First-principles data

Within r²SCAN+rVV10, Ba4Sb2SiS11 (Cmc21) is found to have a volume of 26.1 Å³ per atom.
Within r²SCAN+rVV10 shifted to the HSE06 gap, Ag$_{2}$Br$_{6}$LiRh (R3) is found to have a computed onset above band gap of 0.05 eV, an onset of direct absorption at 10 per μm of 2.55 eV, a direct absorption at 589 nm of 0.00 per μm and an efficiency of an ideal solar cell 0.5 μm thick by direct absorption of 15.5 %.
Ge$_{13}$PRhSi$_{17}$ (Pm) was studied in r2SCAN, where its states at the Fermi level equals 0.046 per eV per atom.
Ga$_{5}$P$_{3}$Sb$_{2}$ (R3m) ((11$\bar{2}$0) plane strained biaxially by +1%) was studied in PBEsol, where its lowest optical phonon at the zone centre (negative if imaginary) equals 36.98 cm⁻¹.
Within r²SCAN+U, Ag2CoMnCl6 (R3) is found to have an effective density of valence states at 300 K of 2.3e+20 per cm³, a distance to the next valence band of its spin of 0.00 eV and a distance to the valence top of the other spin of 0.05 eV.
Within r2SCAN, Hf6PtAs2 (P-62m) is found to have a reflectance (450 nm) of 51 %, a reflectance (550 nm) of 54 %, a reflectance (633 nm) of 58 % and a reflectance (650 nm) of 59 %.
Within r2SCAN, the (10$\bar{2}$) HfSSe$_{2}$ surface (P2$_{1}$/m) is found to have a surface energy of 0.13 J/m².
HfTiC (P3m1) was studied in r2SCAN, where its states at the Fermi level per eV per atom of its element (Hf 5d) equals 0.64, its states at the Fermi level per eV per atom of its element (Ti 3d) equals 0.79 and its states at the Fermi level per eV per atom of its element (C 2p) equals 0.11.
Within PBEsol, Al$_{4}$BGaP$_{6}$ (P3m1) is found to have a lowest optical phonon at the zone centre (negative if imaginary) of 57.99 cm⁻¹.
Mn5(TeO3)4Cl2 (P21/c) was studied in r²SCAN+U+rVV10, where its magnetisation equals 0.16 T.
Within r²SCAN+U, Fe$_{2}$O$_{9}$Se$_{3}$ (P6$_{3}$/m) is found to have a distance to the next valence band of its spin of 0.00 eV.
GaSe$_{2}$Y$_{3}$ (Immm) was studied in PBEsol, where its density of states within about 0.2 eV of the Fermi level equals 0.229 states/eV per atom.
Within r²SCAN+rVV10 shifted to the HSE06 gap, Br$_{5}$Cs$_{2}$Rb$_{3}$ (C2/m) is found to have an onset of direct absorption at 1 per μm of 5.30 eV, a computed onset above band gap of 0.11 eV, an onset of direct absorption at 10 per μm of 6.06 eV, a direct absorption at 589 nm of 0.00 per μm and an efficiency of an ideal solar cell 0.5 μm thick by direct absorption of 0.0 %.
IrRu (Pmma) was studied in r2SCAN, where its states at the Fermi level equals 0.87 per eV per atom.
SrCaMg4BiSb3 (P3m1) was studied in r2SCAN, where its bulk modulus equals 41 GPa.
Al$_{2}$Be$_{2}$MgN$_{4}$ (P$\bar{3}$m1) was studied in G₀W₀@r²SCAN, where its computed least direct gap by G0W0 with spin-orbit coupling equals 4.89 eV and its computed excess of the least direct gap over the band gap by G0W0 with spin-orbit coupling equals 0.08 eV.
Within r²SCAN+rVV10, C$_{10}$H$_{14}$MnN$_{8}$O$_{2}$ (P$\bar{1}$) is found to have an electron mass (at 13° from the normal to the ac plane) of 27 m_e and an electron mass (at 11° from the normal to the bc plane) of 37 m_e.
Within r2SCAN, IrO$_{6}$Sr$_{4}$ (R$\bar{3}$c) is found to have a magnetic moment of 0.09 μB per atom.
Li$_{8}$Mn$_{3}$O$_{15}$Ti$_{4}$ (Cmc2$_{1}$) was studied in r²SCAN+U, where its largest atomic moment equals 3.83 μB, its magnetisation equals 0.00 T and its lead of parallel spins over the best other order equals -253 meV per magnetic atom.
Al on S's site in MgAl2S4 (Pnma) (site 4c at 0.07 0.25 0.77) was studied in r²SCAN with HSE06 band edges (remark: further charges may be stable), where its unpaired electrons (charge -3) equals 0.00.
Within vdW-DF2, BaV2O6·H2O (P212121) is found to have a lattice constant a of 7.528 Å, a lattice constant b of 9.172 Å and a lattice constant c of 10.144 Å.
Within r2SCAN, FLaO$_{3}$Se (P2$_{1}$/c) is found to have a shear modulus of 27.3 GPa, a Young's modulus of 70.1 GPa, a Poisson ratio of 0.29, a density of 5.12 g/cm³, a hydrostatic bulk modulus of 48.2 GPa and a universal anisotropy index of 2.2.
La4YS5 (I4/m) was studied in r2SCAN, where its field gradient Vzz (La) equals 2.21 ×10²¹ V/m², its field gradient's asymmetry (La) equals 0.11, its quadrupole coupling size (La) equals 11.0 MHz, its highest NQR line (La) equals 2.36 MHz, its field gradient Vzz (Y) equals 4.46 ×10²¹ V/m² and its field gradient's asymmetry (Y) equals 0.00.
In$_{2}$O$_{3}$ (Pbcn) ((010) plane strained biaxially by +1.5%) was studied in PBEsol, where its volume equals 12.5 Å³ per atom. Experimentally, unstrained In2O3 (R-3c) has a volume of 12.61 Å³/atom (diffraction).
Within r²SCAN+SOC, Ag$_{3}$Zn (P6$_{3}$/mmc) is found to have a density of states within about 0.2 eV of the Fermi level of 0.242 states/eV per atom.
RaMnPoO6 (P312) was studied in r2SCAN, where its magnetic moment equals 0.00 μB per atom.
Ag$_{8}$AuLa$_{10}$Zn (I4/mmm) was studied in AM05, where its density of states within about 0.4 eV of the Fermi level equals 1.108 states/eV per atom.
Br$_{3}$Cl$_{3}$INb$_{2}$TaTe (Cm) was studied in r²SCAN+rVV10, where its magnetic moment equals 0.00 μB per atom.
Within r²SCAN+rVV10 with HSE06 band edges, Zn-site Fe (Fe$_\text{Zn}$) in STe$_{4}$Zn$_{5}$ (Imm2) (2a site (0, 0, 0), most favorable growth conditions for the defect) is found to have a formation energy with Fermi level at valence band top (charge +1) of 0.15 eV, a formation energy with Fermi level at valence band top (charge 0) of 0.20 eV and a formation energy with Fermi level at valence band top (charge -1) of 1.72 eV.
The (110) surface of Ag4P2S7 (C2/c) (ending in S over Ag and 2 S) was studied in r2SCAN, where its outer atoms move out from slab middle (S) equals 0.07 Å.
Within r2SCAN, In$_{2}$La$_{2}$PtRh$_{3}$ (P3m1) is found to have a permittivity at 633 nm (ε1) of -0.89 and a permittivity at 633 nm (ε2) of 19.
Ca5Ge3O (I4/mcm) was studied in HSE06, where its computed band gap equals 0.12 eV.